Simulation summary

InBa5 (space group P4/mmm) (ε_biax = -1.2% in the (100) plane) was studied in PBEsol, where its volume equals 50.1 Å³/atom. niobium(110) on spinel-type magnesium aluminate (001) was studied in r2SCAN+rVV10 with HSE06 band edges, where its electron barrier equals 2.59 eV. Se-site Bi (site 1 of 3) in SnCuLa3Se7 (space group P63) (1-in-14 replacement) was studied in r2SCAN, where its lattice constant a equals 10.90 Å, its lattice constant c equals 6.426 Å, its mean distance from the doped site to its nearest neighbour equals 2.715 Å and its change in volume per atom equals 3.165 %. Within r2SCAN+rVV10, C32H30CoN2O10 (space group P-1) is found to have a field gradient Vzz (N) of -7.00 ×10²¹ V/m², a field gradient's asymmetry (N) of 0.20, a quadrupole coupling size (N) of 3.46 MHz, a highest NQR line (N) of 2.77 MHz, a field gradient Vzz (Co) of 11.2 ×10²¹ V/m² and a field gradient's asymmetry (Co) of 0.56. Within r2SCAN+rVV10, Cu5SbCl12 (space group C2/m) is found to have an energy above hull of 47 meV/atom, a cohesive energy of 2.98 eV/atom, a density of 3.62 g/cm³ and a formation energy with spin-orbit coupling of -0.805 eV/atom. helvine (Mn4Be3Si3O12S) was studied in optB88-vdW, where its spin moment of Mn equals 3.92 μB. TaPt3 (space group Pm-3m) (-1% biaxial strain in the (110) plane) was studied in TM, where its volume equals 15.4 Å³/atom. Measurements on unstrained TaPt3 (Pmmn) find a volume of 15.39 Å³/atom (diffraction). Sn3Sr2O8 (space group P63mc) was studied in HSE06, where its electronic permittivity equals 3.25, its refractive index equals 1.80, its birefringence equals 0.159, its reflectance below the gap equals 0.082 and its electronic polarisability equals 20.6 Å³ per formula unit. Within G0W0's levels and their symmetry (from r2SCAN, with HSE06's spin-orbit coupling), Sc2TeS2 (space group Immm) (start: r²SCAN) is found to have a margin of the class by G0W0 of 2.49 eV and an inversion energy by G0W0 (negative if inverted) of 2.49 eV. Cu2SiSe3 (space group Imm2) (P = 2 GPa) was studied in HSE06 (remark: doubtful), where its computed smallest direct gap equals 0.716 eV. Within r2SCAN, ZnCo4Si3 (space group R3) is found to have an elastic constant (C11) of 379 GPa, an elastic constant (C12) of 139 GPa, an elastic constant (C13) of 128 GPa, an elastic constant (C33) of 360 GPa, an elastic constant (C44) of 125 GPa and an elastic constant (C14) of -1.0 GPa. The (100) facet of Ce3AsS3 (space group P213) was studied in r2SCAN, where its adsorption energy of whole NH3 in r2SCAN equals -0.92 eV. In2Au2Ag (space group Pmmn) was studied in r2SCAN, where its resistivity times mean free path along worst axis equals 16.0 ×10⁻¹⁶ Ω m². Within r2SCAN, ZrO2 (space group C2/m) is found to have a nearest neighbours (Zr–O) of 1.93 Å. Within r2SCAN, MgLa2S3 (space group P-3m1) is found to have a states at the Fermi level of 0.27 per eV per atom. Within r2SCAN+rVV10, InCdPSe (space group R3m) is found to have a volume at 300 K of 26.95 Å³/atom, a density at 300 K of 5.19 g/cm³, a static bulk modulus of 62 GPa and a bulk modulus at 0 K of 61 GPa. RbHgSb (space group P63/mmc) was studied in HSE06, where its computed band gap equals 0.00 eV. Within r2SCAN, Y5Zn2Bi (space group I4/mcm) is found to have a states at the Fermi level per eV per atom of its element (Y 4d) of 0.84, a states at the Fermi level per eV per atom of its element (Zn 3d) of 0.021, a states at the Fermi level per eV per atom of its element (Bi 6s) of 0.005 and a states at the Fermi level per eV per atom of its element (Bi 6p) of 0.053. Within r2SCAN, RhAlBaO4 (space group P2/c) is found to have an energy of formation of -2.39 eV/atom. Within r2SCAN, Ge substituting for C in Zr4RuAlC2 (space group P-6m2) (1 in 8) is found to have a density of states within about 0.4 eV of the Fermi level of 0.532 states/eV per atom. Within r2SCAN+rVV10, FeOTe (space group Pmma) is found to have a nearest neighbours (Fe–O) of 1.95 Å and a nearest neighbours (Fe–Te) of 2.90 Å. Within r2SCAN+rVV10, a Ti2AlN(10-10)/calcium telluride (100) junction is found to have a shortest distance across of 2.81 Å and an interface dipole of 1.03 eV. Al2Pd2Ca (space group I4/mmm) was studied in r2SCAN, where its nearest neighbours (Pd–Al) equals 2.51 Å and its nearest neighbours (Ca–Pd) equals 3.20 Å. Within r2SCAN+rVV10, LiCsF2 (space group C2/c) is found to have a shear modulus of 13 GPa and a Young's modulus of 34 GPa. a germanium monosulfide (100)/barium zinc fluoride (010) junction, coincidence cell 2 was studied in r2SCAN+rVV10, where its work of separation equals 0.364 J/m², its shortest distance across equals 2.66 Å and its interface dipole equals 0.207 eV. Within r2SCAN, AgSrSF (space group P4/nmm) is found to have a hole mass (in the ab plane) of 0.83 m_e. Within HSE12+SOC, the (100) facet of SnAlZn2Ba (space group I4mm) (6.9 Å slab) is found to have a computed band gap of 0.00 eV. The Al-N pair (Al_Mg–N_O) in MgO (space group Fm-3m) was studied in r2SCAN, where its binding energy (positive if they attract) (Al_Mg(+1) + N_O(+1) → Al_Mg–N_O(+2)) equals -0.29 eV, its binding energy (positive if they attract) (Al_Mg(+1) + N_O(0) → Al_Mg–N_O(+1)) equals 0.22 eV and its binding energy (positive if they attract) (Al_Mg(+1) + N_O(-1) → Al_Mg–N_O(0)) equals 0.90 eV. Within HSE06 + spin-orbit coupling, Ba2Ge (space group Pnma) is found to have a undoped conductivity over relaxation time (c, 300 K) of 0.00083 ×10¹⁸ per Ω m s, a undoped conductivity over relaxation time (c, 600 K) of 0.067 ×10¹⁸ per Ω m s and a undoped conductivity over relaxation time (c, 900 K) of 0.41 ×10¹⁸ per Ω m s. Within r2SCAN, La5Pt2As (space group I4/mcm) is found to have an electrons per atom (filled shells, La 5d) of 2.1, a band centre from the Fermi level (filled shells, La 5d) of -2.11 eV, an electrons per atom (filled shells, La 4f) of 0.2, a band centre from the Fermi level (filled shells, La 4f) of -2.01 eV, an electrons per atom (filled shells, Pt 5d) of 8.8 and a band centre from the Fermi level (filled shells, Pt 5d) of -3.71 eV. C5H6N2NiO6 (space group P-1) was studied in r2SCAN+U+rVV10, where its shear modulus equals 18.7 GPa, its Young's modulus equals 48.3 GPa, its Poisson ratio equals 0.29, its density equals 2.24 g/cm³, its hydrostatic bulk modulus equals 24.7 GPa and its universal anisotropy index equals 8.5. Within r2SCAN, SrCaGa3 (space group Cmcm) is found to have a nearest neighbours (Ga–Ga) of 2.48 Å, a nearest neighbours (Ca–Ga) of 3.18 Å and a nearest neighbours (Sr–Ga) of 3.41 Å.